Calculated properties

At the MS0 level, HfTi₂Mo (Immm, no. 71) (lattice parameters set to HfTi₂Cr values) shows an electronic DOS in a window of about ±0.2 eV centered on the Fermi energy of 1.025 states/eV per atom and an average electron speed at the Fermi level of 3.374 10⁵ m/s.

According to BEEF-vdW, D1a WNi₄ (lattice parameters set to MnNi₄ values) has an electronic DOS in a window of about ±0.2 eV centered on the Fermi energy of 0.896 states/eV per atom.

At the r2SCAN level, RuCuAl₄ (101) (P4/nbm, no. 125) (11.7 Å slab) shows an electronic DOS in a window of about ±0.2 eV centered on the Fermi energy of 0.405 states/eV per atom.

At the HSEsol level, CdRh₂ (Fd3̄m, no. 227) shows an electronic DOS in a window of about ±0.2 eV centered on the Fermi energy of 0.598 states/eV per atom.

At the PBEsol level, RbMoSO₆ (P312, no. 149) shows an electronic DOS in a window of about ±0.2 eV centered on the Fermi energy of 0.258 states/eV per atom and a spin polarisation in the vicinity of the Fermi level of 11.55 %.

At the MS-PBEl level, Ti₄N₃ (Cmmm, no. 65) (-2.25% uniaxial deformation along [010]) shows an electronic DOS in a window of about ±0.2 eV centered on the Fermi energy of 0.475 states/eV per atom.

At the PBEsol level, Sc₃Ni₂Hg (P4/mmm, no. 123) (lattice parameters set to Sc₃Ni₂Zn values) shows an electronic DOS in a window of about ±0.2 eV centered on the Fermi energy of 0.725 states/eV per atom.

At the PBEsol level, Hf4Cr (I4/m) shows an electronic DOS in a window of about ±0.2 eV centered on the Fermi energy of 1.271 states/eV per atom, an arithmetic mean of the Voigt and Reuss shear moduli of 37.94 GPa, a Hill Young's modulus E_H of 102.6 GPa, an elastic constant C11 of 157.1 GPa, an elastic constant C12 of 97.08 GPa and an elastic constant C13 of 80.70 GPa.

At the SCAN+rVV10 level, rock-salt titanium nitride ((111) plane strained biaxially by -1%) shows an electronic DOS in a window of about ±0.2 eV centered on the Fermi energy of 0.394 states/eV per atom, an average electron speed at the Fermi level of 7.462 10⁵ m/s, a strain-induced change in total energy of 2.683 meV atom⁻¹ and a mean in-plane normal stress in the tension-positive convention of -6.175 GPa.

According to WC, MoAlC (P4/nmm, no. 129) has an electronic DOS in a window of about ±0.2 eV centered on the Fermi energy of 0.487 states/eV per atom.

According to PBEsol, TiTaIrNi₅ (Pmm2, no. 25) ((010) plane strained biaxially by -1.5%) (remark: doubtful: the average over energy may be far from the value at the Fermi level itself, and can even change the other way) has an electronic DOS in a window of about ±0.2 eV centered on the Fermi energy of 0.350 states/eV per atom.

At the r2SCAN+SOC level, Hf3Ga2 (P4/mbm) (+3% biaxial strain in the (001) plane, other dimensions held) shows an electronic DOS in a window of about ±0.2 eV centered on the Fermi energy of 1.020 states/eV per atom, a strain-induced change in total energy of 29.08 meV atom⁻¹ and a mean in-plane normal stress in the tension-positive convention of 7.477 GPa.

At the r2SCAN level, a (110) film of ZrTiCoPd (about 8 Å thick (on the ordered crystal's own axes), with Fe for the outermost Co) shows an electronic DOS in a window of about ±0.2 eV centered on the Fermi energy of 0.771 states/eV per atom.

At the r2SCAN level, Pu4BiN3 (Pm-3m) shows an electronic DOS in a window of about ±0.2 eV centered on the Fermi energy of 1.202 states/eV per atom, a spin polarisation in the vicinity of the Fermi level of 99.22 % and a maximum local spin moment of 4.751 Bohr magnetons.

According to LDA, Ti₂PtAl₃ (Cmmm, no. 65) has an electronic DOS in a window of about ±0.2 eV centered on the Fermi energy of 0.702 states/eV per atom.

According to PBEsol, Ti2V3Cu (R-3m) has an electronic DOS in a window of about ±0.2 eV centered on the Fermi energy of 1.126 states/eV per atom, an arithmetic mean of the Voigt and Reuss shear moduli of 74.34 GPa, a Hill Young's modulus E_H of 193.9 GPa, an elastic constant C11 of 251.9 GPa, an elastic constant C12 of 127.5 GPa and an elastic constant C13 of 104.4 GPa.

At the PBEsol level, Sr₂Cr₂O₅ (Pmmm, no. 47) (lattice parameters set to Sr₂Ti₂O₅ values) shows an electronic DOS in a window of about ±0.2 eV centered on the Fermi energy of 0.680 states/eV per atom and a spin polarisation in the vicinity of the Fermi level of 85.81 %.

According to PBEsol, Ti₄Rh (R3̄m, no. 166) has an electronic DOS in a window of about ±0.2 eV centered on the Fermi energy of 1.091 states/eV per atom, an arithmetic mean of the Voigt and Reuss shear moduli of 69.62 GPa, a Hill Young's modulus E_H of 180.5 GPa, an elastic constant C11 of 234.1 GPa, an elastic constant C12 of 111.9 GPa and an elastic constant C13 of 91.70 GPa.

At the LDA level, Zr₂PbP (P6₃/mmc, no. 194) ((101̄0) plane strained biaxially by -1.5%) (remark: doubtful: the average over energy may be far from the value at the Fermi level itself, and can even change the other way) shows an electronic DOS in a window of about ±0.2 eV centered on the Fermi energy of 0.730 states/eV per atom.

At the r2SCAN level, 1T-SiTe2 (P-3m1) (+1% uniaxial strain along [11-20]) (remark: doubtful) shows an electronic DOS in a window of about ±0.2 eV centered on the Fermi energy of 0.390 states/eV per atom.

At the PBEsol level, a (100) thin film of YFe₄Ge₂ (approximately 7 Å thick, with Si on the outermost Ge sites) shows an electronic DOS in a window of about ±0.2 eV centered on the Fermi energy of 0.947 states/eV per atom, a spin polarisation in the vicinity of the Fermi level of -17.76 % and a maximum local spin moment of 2.003 Bohr magnetons.

At the vdW-DF-C09 level, CrPSe₄ (C2/m, no. 12) shows an electronic DOS in a window of about ±0.2 eV centered on the Fermi energy of 0.452 states/eV per atom, a spin polarisation in the vicinity of the Fermi level of 43.01 % and a maximum local spin moment of 2.520 Bohr magnetons.

At the LDA level, MnGe (P213) (spins up-up-down-down) shows an electronic DOS in a window of about ±0.2 eV centered on the Fermi energy of 1.242 states/eV per atom and a maximum local spin moment of 0.580 Bohr magnetons. Experiment gives MnGe (P213) an ordered moment of 1.81 μB (for Mn, in a model of a helix of constant moment, at 1.8 K, by neutron diffraction, on a powder).

At the LDA level, Ti₃S₃Se₂Te (P3m1, no. 156) shows an electronic DOS in a window of about ±0.2 eV centered on the Fermi energy of 0.690 states/eV per atom.